First-principles data

compound	space group	system	functional	cell volume per atom [Å3/atom]	observed
omega-titanium	-	-	GFN1-xTB (tight binding)	18.3	Ti (P63/mmc): volume = 17.64 Å³/atom (diffraction)
orthorhombic Li-Sc-Zn compound LiSc3Zn8	Pmmm	-	r2SCAN+rVV10	16.5	-
triclinic LiZnBO3	P-1	-	r2SCAN+rVV10	9.6	-
tetragonal Ti-Mo compound TiMo2	I4/mmm	-	EAM (force field)	16.1	-
monoclinic Cu2ZrCl6 (copper zirconium chloride)	C2	-	r2SCAN+D4	22.8	-
NaAg3Cl4	Pm-3m	-	PET-OMAD-S (machine-learned potential)	20.5	-
monoclinic Y2FeBr2 (yttrium iron bromide)	P2_1/m	-	r2SCAN+rVV10	26.8	-
orthorhombic ErPrFe2Ge4 (erbium praseodymium iron germanide)	Immm	-	DFT (PBE)	18.3	-
cubic NaSbF6 (sodium hexafluoroantimonate(V))	Fm-3m	-	r2SCAN meta-GGA	17.7	volume = 17.13 Å³/atom (diffraction)
hexagonal CsAu (cesium auride)	P6_3/mmc	-	r2SCAN meta-GGA	40.5	CsAu (Pm-3m): volume = 38.60 Å³/atom (293 K, diffraction)
L21 Cu2CoSn	-	-	DFT (PBEsol)	13.3	-
Rh2Pt5B	P-6m2	-	r2SCAN meta-GGA	13.9	-
hexagonal NaLiTe (sodium lithium telluride)	P6_3mc	-	r2SCAN+rVV10	23.7	NaLiTe (Pnma): volume = 25.07 Å³/atom (diffraction)
tetragonal KHfO2F	P4/mmm	-	HSEsol	14.0	-
beta-magnesium arsenide	-	-	HSE06 hybrid DFT	21.2	Mg3As2 (Pn-3m): volume = 22.70 Å³/atom (diffraction)
NbSBr	Imm2	-	r2SCAN+rVV10	22.4	-
tetragonal KCuCdS2 (potassium copper cadmium sulfide)	I-4m2	-	r2SCAN meta-GGA	22.3	-
tetragonal ScTi4N5 (scandium titanium nitride)	I4/m	-	r2SCAN meta-GGA	9.8	-
zinc-blende aluminium phosphide	F-43m	at a pressure of 0.5 GPa	PET-MAD-S 1.6 (machine-learned potential)	20.4	-
tetragonal Li-Dy-Pb compound LiDyPb2	P4/mmm	-	r2SCAN meta-GGA	25.2	-
K2BaOTe	Cmcm	-	r2SCAN meta-GGA	31.0	-
tetragonal Cs2PbF4 (cesium lead fluoride)	I4/mmm	-	r2SCAN meta-GGA	24.8	-
rhombohedral Ba11Ta4V4O31 (barium tantalum vanadium oxide)	R-3m	-	r2SCAN meta-GGA	15.7	-
orthorhombic Er-Mg-Ga compound ErMgGa3	Imma	-	r2SCAN meta-GGA	18.8	-